Pd3Sb (space group Fm-3m)
functional: the RPA on formation and cohesion (on PBEsol's orbitals)
formation energy by the RPA: -0.42 eV per atom
cohesive energy by the RPA: 3.74 eV per atom

V4Al (space group I4/mmm), no spin
functional: r²SCAN
energy of formation: -0.12 eV per atom

Os (space group P6$_3$/mmc), -0.8% isotropic strain within the (0001) plane
functional: PBEsol
resistivity from phonons at 300 K (in the basal plane): 7.316 μΩ cm
resistivity from phonons at 300 K (along c): 5.269 μΩ cm
electron-phonon coupling constant λ: 0.402
electrons' mean free path at 300 K: 9.156 nm
measured: Os (P63/mmc): electron–phonon coupling constant = 0.382 (by McMillan's formula, from measured Tc and Debye temperature, Coulomb pseudopotential 0.122, McMillan equation); unstrained Os (P63/mmc): resistivity = 9.1 μΩ cm (273 K); unstrained Os (hexagonal close packed, P63/mmc): resistivity = 9.5 μΩ cm (293 K)

ternary skutterudite Ge$_3$Ir$_2$S$_3$ (space group R$\bar{3}$)
functional: r²SCAN
net moment: 0.00 μB per atom

Al$_3$Sb$_2$As (space group I$\bar{4}$m2)
functional: PBEsol
volume: 27.1 Å³ per atom

Zr$_2$HfC$_3$ (space group I4/mmm)
functional: LDA
density of states within about 0.2 eV of the Fermi level: 0.138 states/eV per atom

AlB2-type ScB$_2$
functional: PET-MAD-S 1.6 (machine-learned potential)
lowest optical phonon at the zone centre (negative if imaginary): 423.0 cm⁻¹

LiKSe (space group P4/nmm)
functional: HSE06
calculated least direct gap: 3.55 eV

PbFCl-type BaFBr
functional: PET-OMAD-S (machine-learned potential)
volume: 24.6 Å³ per atom
measured: volume = 25.20 Å³/atom (diffraction)

AlCo$_2$Si$_3$ (space group P$\bar{4}$m2)
functional: PBEsol
phonon-limited resistivity at 300 K along the best direction: 16.20 μΩ cm
ratio of the highest to the lowest resistivity by direction: 1.48
phonon-limited resistivity at 77 K by Ziman's formula: 2.16 μΩ cm
rise of the phonon-limited resistivity with temperature at 300 K: 0.39 % per K
Drude lifetime of the electrons at 300 K: 8.1 fs
plasma energy in PBEsol: 5.75 eV

SrCd2Sb2 (space group P-3m1)
functional: r²SCAN
density-of-states mass of the electrons: 0.35 mₑ
electron mass in the lightest direction: 0.09 mₑ
electron mass in the heaviest direction: 2.54 mₑ
electrons' distance to the next band at their edge: 1.14 eV
density-of-states mass of the holes: 0.58 mₑ
hole mass in the lightest direction: 0.25 mₑ

rock salt MgTe
functional: PBEsol
density: 4.902 g/cm³
mean distance to the nearest neighbour: 2.952 Å
lattice constant a: 5.904 Å
mean distance from the Te site to its 6 nearest neighbours: 2.952 Å
measured: MgTe (hexagonal, P63mc): density = 3.86 g/cm³

ScCaNaF$_6$ (space group P3), compare: mixture
functional: PBEsol
volume in PBEsol: 11.13 Å³ per atom
formation energy in PBEsol: -3.664 eV per atom

CdBi$_2$S$_3$Cl$_2$ (space group C2/m)
functional: HSE06
calculated band gap: 1.71 eV

As-doped ZnTe (10^16.75 cm⁻³) grown at 750 °C with an anion share of 0.35
functional: HSE (33% exact exchange) defect energies in mass action
remark: an upper limit
log10 of the compensating charge per cm³: 12

TiFeCoSn (space group P4/nmm)
functional: r²SCAN
largest atomic moment: 1.95 μB
magnetisation: 0.03 T
size of the spin polarisation at Fermi level: 23 %
lead of parallel spins over the best other order: -63 meV per magnetic atom

Ti2AlN (space group P63/mmc)
functional: PET-OMat-S (machine-learned potential)
volume: 13.3 Å³ per atom

C49 HfSi$_2$, (100) surface plane, film thickness 5.5 Å
functional: PBEsol
mean distance to the nearest neighbour: 2.530 Å
distance between the film's outermost nuclei: 3.820 Å
shortest distance between two atoms: 2.335 Å

SrLiPo$_3$ (space group Cmcm)
functional: r2SCAN+rVV10
least plasma energy over polarisations: 0.06 eV
share of sunlight that a flat surface absorbs: 39 %
plasmonic quality −ε1/ε2 at 555 nm: 2.78
reflectance at 555 nm: 69 %
transmittance of daylight through a film 10 nm thick: 89 %
contrast of the reflectance between polarisations at 555 nm: 68 points

As2O2Cl6 (space group C2/m)
functional: r2SCAN+D4
net moment: 0.00 μB per atom

Cu (space group Fm-3m)
functional: PBE
density of states within about 0.2 eV of the Fermi level: 0.305 states/eV per atom
mean Fermi velocity: 10.87 10⁵ m/s

NbCuS$_3$ (space group Pnma)
functional: HSE06
calculated band gap: 0.93 eV

ordered W$_{0.25}$Mo$_{0.75}$Se$_{0.25}$Te$_{1.75}$ (space group P3m1), molybdenum-site chromium (Cr$_\text{Mo}$) (site 3 of 3), 1 of 12 replaced
functional: r2SCAN+rVV10
substitution energy: 1.04 eV

LuLaGeI$_2$, two-dimensional (2D) nanosheet, 180°-twisted bilayer, I-on-Ge stacking
functional: PBE+D3(BJ)
binding energy of the two layers: 0.251 J/m²